cubic cesium silver antimony bromide was studied in r²SCAN, where its cell volume per atom equals 35.4 Å3/atom.
Li<sub>8</sub>Ca<sub>3</sub>MgF<sub>16</sub> (P4/nmm) was studied in r²SCAN, where its cell volume per atom equals 10.2 Å3/atom.
As measured, CuO (Cc) has a volume of 10.19 Å³/atom (diffraction). CuO (cupric oxide) (C2/c) was studied in r²SCAN, where its cell volume per atom equals 9.7 Å3/atom.
CuAgI<sub>2</sub> (P-4m2) was studied in GFN1-xTB (tight binding), where its cell volume per atom equals 32.7 Å3/atom.
In the lab, LiGaO2 (Pna21) shows a volume of 10.75 Å³/atom (diffraction). LiGaO<sub>2</sub> (lithium gallate) (Pnma) (spin-unpolarized) was studied in r2SCAN+U+rVV10, where its cell volume per atom equals 8.5 Å3/atom.
U2V (P6/mmm) was studied in PBE, where its cell volume per atom equals 17.4 Å3/atom.
Within r²SCAN, Ba4Ti3GeO12 (R3m) is found to have a cell volume per atom of 12.7 Å3/atom.
Experiment gives Mo5Si3 (I4/mcm) a volume of 14.17 Å³/atom (diffraction). Mo5Si3 (P63/mcm) was studied in r²SCAN, where its cell volume per atom equals 14.4 Å3/atom.
Experimentally, BaCdO2 (Pnma) has a volume of 16.86 Å³/atom (diffraction). Within r²SCAN, BaCdO2 (Pnma) is found to have a cell volume per atom of 16.9 Å3/atom.
Within r²SCAN, TlNi<sub>2</sub>Se<sub>3</sub> (P-6m2) is found to have a cell volume per atom of 19.7 Å3/atom.
TiIrNiAl (P4mm) was studied in PBEsol, where its cell volume per atom equals 13.3 Å3/atom.
GaB<sub>2</sub>As<sub>2</sub>Sb (I-4m2) was studied in LDA, where its cell volume per atom equals 17.5 Å3/atom.
Experimentally, CdTiO3 (Pna21) has a volume of 11.03 Å³/atom (diffraction). Within r²SCAN, CdTiO<sub>3</sub> (cadmium titanate) (R3c) is found to have a cell volume per atom of 11.3 Å3/atom.
MgGePBi (R3m) was studied in revPBE, where its cell volume per atom equals 27.6 Å3/atom.
Within PBE, Cs<sub>2</sub>Te (cesium telluride) (P4<sub>2</sub>/mnm) is found to have a cell volume per atom of 74.0 Å3/atom.
RhIn<sub>6</sub> (Pmn2<sub>1</sub>) was studied in PBEsol, where its cell volume per atom equals 23.7 Å3/atom.
TiSiC<sub>2</sub> (P-4m2) was studied in PBEsol, where its cell volume per atom equals 11.7 Å3/atom.
NaReO<sub>3</sub> (Pm-3m) was studied in r²SCAN, where its cell volume per atom equals 11.3 Å3/atom.
Within MACE-MPA-0 (machine-learned potential), NbRuNiAl (P4mm) is found to have a cell volume per atom of 14.3 Å3/atom.
Experimentally, UO3 (Pm-3m) has a volume of 17.82 Å³/atom (diffraction). UO<sub>3</sub> (uranium(VI) oxide) (Pnma) (spin-unpolarized) was studied in r²SCAN, where its cell volume per atom equals 18.1 Å3/atom.
Within PBE, MgBe<sub>2</sub>B<sub>2</sub>N<sub>4</sub> (P4/m) is found to have a cell volume per atom of 7.1 Å3/atom.
Experiment gives In (I4/mmm) a volume of 26.14 Å³/atom (diffraction). Within revPBE, face-centered tetragonal indium is found to have a cell volume per atom of 28.9 Å3/atom.
Within PBE, YbSiH6 (C2/c) is found to have a cell volume per atom of 8.4 Å3/atom.
As measured, unstrained Li2Se (Fm-3m) has a volume of 18.05 Å³/atom (diffraction). antifluorite lithium selenide (Fm-3m) (-1% equibiaxial strain in (111)) was studied in PET-OMat-S (machine-learned potential), where its cell volume per atom equals 17.7 Å3/atom.